Computed values

At the r2SCAN level, Rh2NiSn (I4/mmm) shows a Re(ε) at 633 nm of -1.9 and an imaginary permittivity ε″ at 633 nm of 28.
At the MACE-MPA-0+D3(BJ) (machine-learned potential) level, tetragonal Cs₂TlVSe₄ (I4̄2m) (-0.75% strain applied along the [110] axis) shows a cell volume per atom of 34.0 Å³ per atom.
At the r²SCAN+rVV10 level, a-SiBAlOx (Si:B:Al = 58:35:7) (remark: a learned potential made the glass) shows a gravimetric density of 2.186 g cm⁻³, an E of 50.4 GPa, an average cation coordination number of 3.65, an average bond distance of 1.555 angstrom and an E_form of -2.84 eV/atom.
At the SevenNet-0 (machine-learned potential) level, Bi_Co in B20 CoSi (P2₁3) (substitution level 1/16) shows a substitution energy E_sub of 6.01 eV.
At the r2SCAN level, a dilute Rh solute in hexagonal Ta₂N (P3̄1m) (remark: it replaces Ta) shows a dissolution energy at saturation of 2.50 eV and a ΔV of -0.2 Å³ per solute atom.
At the r²SCAN+rVV10 level, Rb2AgSbS4 (P21/c) shows a cell volume per atom of 28.4 Å³ per atom. Experimentally, it has a volume of 28.87 Å³/atom (diffraction).
According to r²SCAN with HSE06 band edges, v_S in wurtzite-stannite Cu₂ZnSnS₄ (4b (0.24 0.16 0.36), allowed μ_i giving the lowest defect E_form) (remark: further charges may be stable) has a defect formation energy at mid-gap of 1.12 eV.
At the r²SCAN+rVV10 level, trigonal Sr₅Bi₂Te₂S₆ (P3̄m1) shows a cell volume per atom of 28.9 Å³ per atom.
At the r²SCAN+rVV10 level, amorphous Si52Mg37Al11 oxide (remark: a learned potential made the glass) shows a harmonic heat capacity at 100 K of 0.270 J/g·K, a harmonic heat capacity at 150 K of 0.441 J/g·K, a harmonic heat capacity at 200 K of 0.583 J/g·K, a harmonic heat capacity at 250 K of 0.699 J/g·K, a harmonic heat capacity at 300 K of 0.792 J/g·K and a harmonic heat capacity at 400 K of 0.926 J/g·K.
According to HSE06, monoclinic C₁₀H₁₂Cl₂CuO₆ (C2/c) has a calculated bandgap energy of 2.08 eV.
According to HSE06, KCd2IO6 (R3) has a calculated direct gap E_g^dir of 2.97 eV, a calculated energy gap including spin-orbit interaction of 2.94 eV and a calculated lowest direct energy gap with spin–orbit effects of 2.97 eV.
At the r2SCAN level, cubic PaFe₃B (Pm3̄m) shows a D(E_F) with spin-orbit interaction of 0.29 per eV per atom.
At the r2SCAN level, tetragonal MnInAlS₄ (I4̄) shows a pressure derivative of the band gap of 3.2 meV/GPa, a calculated band gap volume deformation potential of -0.12 eV, a calculated volume deformation potential of the minimum direct band gap of -0.12 eV, a logarithmic volume derivative of the magnetic moment of 0.03 and a hydrostatic bulk modulus of 39.2 GPa.
According to r2SCAN, monoclinic Fr₄Rb₃F₈ (C2/m) has a calculated bandgap energy of 0.00 eV.
According to HSE06, Ga2SbTe4Cl7 (P21/c) has a calculated bandgap energy of 1.91 eV.
At the r2SCAN level, Mn2AlGe2 (P4/nmm) shows a magnetic moment per atom of 0.00 Bohr magnetons per atom.